Rh5GaB2 (Immm) was studied in r2SCAN meta-GGA, where its atomic volume equals 12.2 Å³/atom.
Within SevenNet-l3i5 (machine-learned potential), trigonal barium titanium sulfide BaTiS₃ (P3m1, trigonal) is found to have an atomic volume of 23.9 Å³/atom. When BaTiS3 (P63/mmc) is measured, the volume is 22.92 Å³/atom (diffraction).
Within r2SCAN meta-GGA, TaFeB3 (Cmcm) is found to have an atomic volume of 8.8 Å³/atom.
Pb3SnO6 (R-3) (-1% uniaxial strain along [11-20]) was studied in DFT (PBEsol), where its atomic volume equals 14.4 Å³/atom.
monoclinic rhodium vanadium sulfide RhV₃S₈ (C2, monoclinic) was studied in r2SCAN+rVV10, where its atomic volume equals 18.3 Å³/atom.
K3ScS3 (C2/m) was studied in r2SCAN+rVV10, where its atomic volume equals 30.3 Å³/atom.
Within CHGNet 0.3.0 (machine-learned potential), cubic zirconium manganese oxide Zr₃MnO (Pm-3m, cubic) (-2% uniaxial strain along [110]) is found to have an atomic volume of 18.2 Å³/atom.
tetragonal lanthanum magnesium rhodium boride La₂MgRh₅B₂ (P4/mbm, tetragonal) was studied in r2SCAN meta-GGA, where its atomic volume equals 15.7 Å³/atom.
Within WC, tetragonal CdBeSi₂As₄ (I-4, tetragonal) (-0.75% uniaxial strain along [001]) is found to have an atomic volume of 21.2 Å³/atom.
Within DFT (PBEsol), tetragonal Ti₂Nb₂GeSi (P4mm, tetragonal) is found to have an atomic volume of 15.7 Å³/atom.
monoclinic potassium strontium copper chloride K₂SrCu₂Cl₆ (C2/m, monoclinic) was studied in r2SCAN+rVV10, where its atomic volume equals 27.4 Å³/atom.
Within r2SCAN+D4, trigonal ScSiTe (P-3m1, trigonal) is found to have an atomic volume of 24.3 Å³/atom.
Within r2SCAN+U, orthorhombic barium nickel oxide Ba₃Ni₂O₅ (Cmce, orthorhombic) is found to have an atomic volume of 17.6 Å³/atom.
WRu7 (P-6m2) was studied in r2SCAN meta-GGA, where its atomic volume equals 13.8 Å³/atom.
Within HSE06 hybrid DFT, cubic lead lanthanum oxide PbLa₂O₄ (Fd-3m, cubic) is found to have an atomic volume of 19.6 Å³/atom.
trigonal indium tungsten selenide In₃W₄Se₁₁ (P3, trigonal) was studied in vdW-DF3-opt2, where its atomic volume equals 23.3 Å³/atom.
Within r2SCAN meta-GGA, ZnSiP2 (P-4m2) is found to have an atomic volume of 18.9 Å³/atom.
Within r2SCAN meta-GGA, KHI2 (I4/mcm) is found to have an atomic volume of 34.9 Å³/atom.
Within r2SCAN+D4, CO2 (Pnma) is found to have an atomic volume of 13.7 Å³/atom. Experimentally, CO2 (Pa-3) has a volume of 14.82 Å³/atom (150 K, diffraction).
hexagonal Gd₂O₃ (+0.5% biaxial strain in the (10-10) plane) was studied in DFT (PBEsol), where its atomic volume equals 13.9 Å³/atom. Experimentally, unstrained Gd2O3 (Ia-3) has a volume of 15.70 Å³/atom (diffraction).
Within r2SCAN meta-GGA, K4FeNp3O12 (Im-3m) is found to have an atomic volume of 14.7 Å³/atom.
Within r2SCAN meta-GGA, ScMgZn2 (Fm-3m) is found to have an atomic volume of 17.5 Å³/atom.
LiMnMoO4F (Cc) was studied in r2SCAN meta-GGA, where its atomic volume equals 13.3 Å³/atom.
Within r2SCAN+U, Mg6ZnFeO8 (P4/mmm) is found to have an atomic volume of 9.5 Å³/atom.